orthorhombic CuInTiS4 [No. 74]; r2SCAN; mean atoms-in-molecules (AIM) charge on Cu: 0.63 e; mean atoms-in-molecules (AIM) charge on In: 1.44 e; mean atoms-in-molecules (AIM) charge on Ti: 1.87 e; mean atoms-in-molecules (AIM) charge on S: -0.99 e
monoclinic Cs3Na2VF9 [No. 12]; r2SCAN+U; volume: 17.6 Å³ per atom
Y4AuBiSe2 [P2/m]; r2SCAN+rVV10; unscreened plasma frequency: 2.72 eV; RMS Fermi velocity: 3.90 ×10⁵ m/s; ρλ: 27.3 ×10⁻¹⁶ Ω m²; smallest principal plasma frequency: 2.31 eV; Drude plasma energy (maximum over directions): 3.02 eV; ρλ product along the best axis: 22.6 ×10⁻¹⁶ Ω m²
cubic ZrB12 [No. 225]; revPBE+D3; B0: 245 GPa [measured: bulk modulus 234 GPa (from elastic constants measured at low temperature)]
tetragonal Y2Sc2Si2N [No. 139]; r2SCAN; relative change in magnetic moment per unit volumetric strain, (dM/M)/(dV/V): 0.80; bulk modulus under hydrostatic loading: 100 GPa
monoclinic Y2Ni2In3 [No. 12]; r2SCAN; imaginary part of the interband dielectric function at 0.5 eV: 64; imaginary part of the interband dielectric function at 0.75 eV: 47; imaginary part of the interband dielectric function at 1 eV: 33; imaginary part of the interband dielectric function at 1.25 eV: 25; imaginary part of the interband dielectric function at 1.5 eV: 19; imaginary part of the interband dielectric function at 2 eV: 19
tetragonal NaLi2Cl3 [No. 139]; r2SCAN; m*_DOS (electrons): 0.45 m_0; conduction band effective density of states Nc at 300 K: 7.6e+18 per cm³; E_CB2 − E_CB1: 2.11 eV; mh*: 2.4 m_0; hole DOS mass mdh: 5.8 m_0; hole effective density of states (Nv) at 300 K: 3.5e+20 per cm³
orthorhombic LaYPd2 [No. 38]; r2SCAN; B0: 79 GPa
tetragonal Ta4NiP [No. 124]; r2SCAN (remark: without LO-TO splitting); highest optical phonon frequency at Γ: 382 1/cm
triclinic MnFe2Sb2(PO4)5(SO4) [No. 1]; r2SCAN+U (remark: the magnetic order is undecided); net magnetization: 0.11 μ_B/atom
WRuGe2 [Fm-3m]; r2SCAN; lattice parameter a: 6.133 Å
amorphous Fe49Co20Al16B15; r2SCAN (remark: a learned potential made the glass); material density: 6.77 g/cm3
rhombohedral K2MnSnI6 [No. 148]; r2SCAN+U+rVV10; m*_DOS (electrons): 0.95 m_0; conduction band effective density of states Nc at 300 K: 2.3e+19 per cm³; separation between the lowest conduction band and the next one of the same spin: 0.40 eV; mh*: 2.1 m_0; hole DOS mass mdh: 2.5 m_0; hole effective density of states (Nv) at 300 K: 9.6e+19 per cm³
orthorhombic Mo5RuAgAl [No. 25]; PBEsol; softest optical mode frequency at q = 0 (negative if unstable): 115.8 1/cm; EPC constant λ: 0.715; electron mean free path λ (300 K): 2.865 nm
monoclinic CuScSnSe3 [No. 12]; r2SCAN; n(Cu 3d) per atom summed over filled states: 9.8; copper 3d band centre (filled states only, valence band top at zero): -2.29 eV; n(Sc 3d) per atom summed over filled states: 1.7; n(Sn 5s) per atom summed over filled states: 1.9; tin 5s band centre (filled states only, valence band top at zero): -6.29 eV; n(Sn 5p) per atom summed over filled states: 1.6
monoclinic YVO3 [No. 15]; r2SCAN+U; n(Y 4d) per atom summed over filled states: 1.2; yttrium 4d band centre (filled states only, valence band top at zero): -4.80 eV; n(V 3d) per atom summed over filled states: 3.1; vanadium 3d band centre (filled states only, valence band top at zero): -2.55 eV; n(O 2p) per atom summed over filled states: 5.0; oxygen 2p band centre (filled states only, valence band top at zero): -4.31 eV
21H-SiC; PBEsol; average electron effective mass: 0.48 m_0 [measured: SiC (phase not stated): electron mass 0.6 m_e (mean value)]
K3NdDy2Se6 [C2/m]; r2SCAN+rVV10; VB1–VB2 splitting: 0.00 eV
monoclinic Na2MgTi(PO4)2(SO4) [No. 9], (010)-oriented surface; r2SCAN+rVV10; CBM depth below vacuum (semi-local functional): 4.58 eV; semilocal ionisation potential IP = E_vac − EV: 7.15 eV
orthorhombic Mg5Rh6Si [No. 65]; r2SCAN; Vzz(Si): 1.02 ×10²¹ V/m²; asymmetry parameter η of the Si EFG tensor: 0.77
monoclinic InSiSe3 [No. 12], Br atom occupying a Se lattice site (Br_Se), site 4i at 0.31 0 0.39, in the growth that favours it most; r2SCAN+rVV10 with HSE06 band edges; energy of formation for net charge +1 with the electron chemical potential at the VBM: 0.09 eV; energy of formation for net charge -1 with the electron chemical potential at the VBM: 2.02 eV
monoclinic Zr2Au [No. 12]; r2SCAN; volume: 21.1 Å³ per atom [measured: Zr2Au (I4/mmm): volume 20.52 Å³/atom (diffraction)]
tetragonal TiRh2Ir [No. 123]; r2SCAN; B0: 275 GPa
K2UO4 [I4/mmm]; r2SCAN + spin-orbit coupling; electrical conductivity per relaxation time σ/τ of the undoped material at 900 K: 0.00041 ×10¹⁸ per Ω m s
hexagonal Mo2Te3Se [No. 187]; HSE06; computed bandgap: 0.52 eV
monoclinic BaMnSb2O8 [No. 12], on the lattice of BaMnAs2O8; HSE06; computed bandgap: 3.47 eV
tetragonal Sr3TiO5 [No. 140]; r2SCAN (remark: has imaginary modes; without LO-TO splitting); highest optical phonon frequency at Γ: 803 1/cm
monoclinic Ru3Rh2ZnSi4 [No. 12]; r2SCAN; volume: 12.6 Å³ per atom
hexagonal HfPt2Zn3 [No. 191]; r2SCAN; energy width ΔE of the hyperbolic window: 0.00 eV; mean imaginary dielectric constant ε₂ due to interband transitions at wavelengths of 800 to 2500 nm: 23
monoclinic C10H12Co2N2O10 (010) surface [No. 14], top layer a half layer of H, then a half layer of CN, a half layer of CH, a half layer of CH, H, a half layer of CN, H, C, O, O, a half layer of H and C; r2SCAN+rVV10; mean tensile surface stress (τ11 + τ22)/2: 0.1 N/m
tetragonal Ti5Si4 [No. 92], at 300 K; r2SCAN (remark: metallic, and in good metals electrons carry most of the heat; the lattice part leaves out scattering by electrons, so may be too high); lattice thermal conductivity κL in the a direction: 9.8 W/(m K); lattice thermal conductivity along the b axis: 9.8 W/(m K); phonon thermal conductivity parallel to c: 7.4 W/(m K)
LaNiRhGaP [P4/nmm]; r2SCAN; Ga quadrupolar coupling constant CQ (absolute value): 16.0 MHz; highest nuclear quadrupole resonance frequency of gallium: 8.02 MHz; Vzz(P): -1.45 ×10²¹ V/m²; asymmetry parameter η of the P EFG tensor: 0.00